DFT results

monoclinic ordered WAl0.5Ga0.5S4 (space group Cm), sheared by +4.5% between the [010] and [100] axes
functional: r2SCAN
min. optical phonon freq. at Γ (imag. as negative): 81.48 1/cm

orthorhombic HfFeP (space group Pnma)
functional: r2SCAN
shear modulus of elasticity: 109 GPa
Young's modulus: 269 GPa
Poisson coefficient: 0.24
density ρ: 10.5 g cm⁻³
B: 169 GPa
universal elastic anisotropy (AU): 0.36

chalcopyrite CuInSe2
functional: r2SCAN+D3
orientation-averaged shear modulus G: 23.3 GPa
isotropic Young's modulus: 62.3 GPa
aggregate Poisson's ratio: 0.339
stiffness matrix element C11: 82.2 GPa
stiffness matrix element C12: 55.1 GPa
stiffness matrix element C13: 55.4 GPa
experiment: shear modulus = 21.81 GPa (polycrystal, 295 K, from pulse-echo speeds of sound), Young's modulus = 68.8 GPa (chalcopyrite, ultrasound), Poisson's ratio = 0.35 (polycrystal, 295 K, from pulse-echo speeds of sound)

rhombohedral Rb3AgTe2 (space group R-3c)
functional: r2SCAN+rVV10
EFG Vzz (Te): 22.5 ×10²¹ V/m²
asymmetry parameter of the electric field gradient at Te: 0.00

tetragonal La2Pt4In3Sn (space group P-4m2)
functional: r2SCAN
La-5d N(EF) per eV per La atom: 0.84
La-4f N(EF) per eV per La atom: 0.10
Pt-5d N(EF) per eV per Pt atom: 0.25
In-5s N(EF) per eV per In atom: 0.070
In-5p N(EF) per eV per In atom: 0.54
Sn-5s N(EF) per eV per Sn atom: 0.024

LaNbGa (space group P4/nmm)
functional: r2SCAN
plasma frequency ωp: 3.45 eV
root-mean-square Fermi velocity: 4.62 ×10⁵ m/s
electrical resistivity times electron MFP: 20.4 ×10⁻¹⁶ Ω m²
smallest intraband plasma frequency: 1.97 eV
maximum plasma frequency: 3.99 eV
ρ × λ (best axis): 16.1 ×10⁻¹⁶ Ω m²

monoclinic Li2LaBiSeS3 (space group Pm)
functional: LDA
mixing enthalpy with respect to P2/m Li2LaBiSe4 and P2/m Li2LaBiS4: 9.026 meV per atom

monoclinic KLiTmF5 (space group P21/c)
functional: r2SCAN
EFG Vzz (K): -1.23 ×10²¹ V/m²
asymmetry parameter of the electric field gradient at K: 0.59
K quadrupolar coupling constant CQ (absolute value): 1.79 MHz
max. NQR freq. (K): 0.948 MHz
EFG Vzz (Li): 0.099 ×10²¹ V/m²
asymmetry parameter of the electric field gradient at Li: 0.36

rock-salt LaSb (space group Fm-3m), (100) surface
functional: RPA, on RPBE's structures
OH adsorption energy E_ads calculated within the random-phase approximation (RPA): -0.08 eV

brookite TiO2, V_O migration, ion charge: -2, path: the easiest
functional: r2SCAN on a learned potential's paths
migration energy barrier: 1.26 eV

K2PbSnP2 (space group P3m1)
functional: LDA
Debye temperature derived from elastic moduli: 230.9 K

monoclinic Zr2NiAl (space group P21/m)
functional: r2SCAN
Zr 4d electron count per atom (filled states): 3.2
DOS-weighted average of E − EF over occupied Zr 4d states: -2.01 eV
Ni 3d electron count per atom (filled states): 8.8
DOS-weighted average of E − EF over occupied Ni 3d states: -2.29 eV
Al 3p electron count per atom (filled states): 2.4
DOS-weighted average of E − EF over occupied Al 3p states: -2.60 eV

triclinic C13H12Br2N4OPb (space group P-1)
functional: r2SCAN+rVV10
ionisation energy I of the free-standing layer: 5.53 eV
depth of the monolayer conduction band minimum below the vacuum level: 3.42 eV
monolayer thickness excluding van der Waals radii: 10.36 Å
d_interlayer (bulk): 8.17 Å
shortest interlayer contact: 2.42 Å

defect chalcopyrite ZnIn2Se4
functional: r2SCAN+rVV10
heat of formation: -0.7 eV per atom

Cs2NaErCl6 (space group Fm-3m), Er vacancy
functional: r2SCAN+rVV10 with HSE06 band edges
remark: further charges may be stable
no-phonon line energy for electron trapping by the defect in charge state -2: 3.19 eV
E_rel (e⁻ capture at q = -2): 1.73 eV
average vibrational quantum for electron capture by a centre of charge -2: 26 meV
lower bound on the Huang–Rhys factor S for electron capture in charge state -2: 66.2
configuration-coordinate crossing-point barrier for electron capture by the -2 charge state: 0.31 eV
free-to-bound emission peak (radiative electron capture, initial q = -2): 1.45 eV

orthorhombic Cu2SiSeS2 (space group Imm2), (011) facet
functional: r2SCAN+rVV10
remark: may be polar
surface energy γ: 0.6 J/m2

I-42d MgGeP2(110) on I-42d ZnSiAs2(110)
functional: r2SCAN+rVV10
separation work: 1.88 J/m2
shortest cross-interface distance d_min: 2.24 Å
interface dipole potential step: -0.30 eV

monoclinic DyErCl6 (space group C2)
functional: r2SCAN+rVV10
remark: 4f levels left out
E_above_hull: 25 meV per atom
density ρ: 3.83 g cm⁻³

rhombohedral La2MgNiO6 (space group R-3)
functional: r2SCAN+U
E_above_hull: 0.0 meV per atom
density ρ: 6.65 g cm⁻³

Tl4Ga4S6TeSe (space group Cm)
functional: PET-OMAD-S (machine-learned potential)
bulk modulus B0: 31 GPa

monoclinic FeSbF4 (space group C2/m)
functional: r2SCAN+U
electron DOS effective mass: 2.2 m₀
CB effective density of states at 300 K: 8.4e+19 cm⁻³
ΔE to next CB (same spin): 2.22 eV
mh*: 0.31 m₀
hole density-of-states effective mass: 2.6 m₀
effective valence band density of states (300 K): 1.1e+20 cm⁻³

rhombohedral CaTiSb2 (space group R3m), (11-20) facet, slab thickness = 4.0 Å
functional: r2SCAN
VBM depth below vacuum: 4.6 eV

orthorhombic Ta2Pt3Se8 (space group Pbam), N substitutional on Se (N_Se), 4g site at (0.03, 0.84, 0), under growth conditions most favorable to the defect
functional: r2SCAN with HSE06 band edges
midgap formation energy: 2.50 eV

Tl2VCl4 (space group I4/mmm)
functional: r2SCAN+U+rVV10
mh* (ab plane): 5.4 m₀
effective mass of holes in the c direction: 45 m₀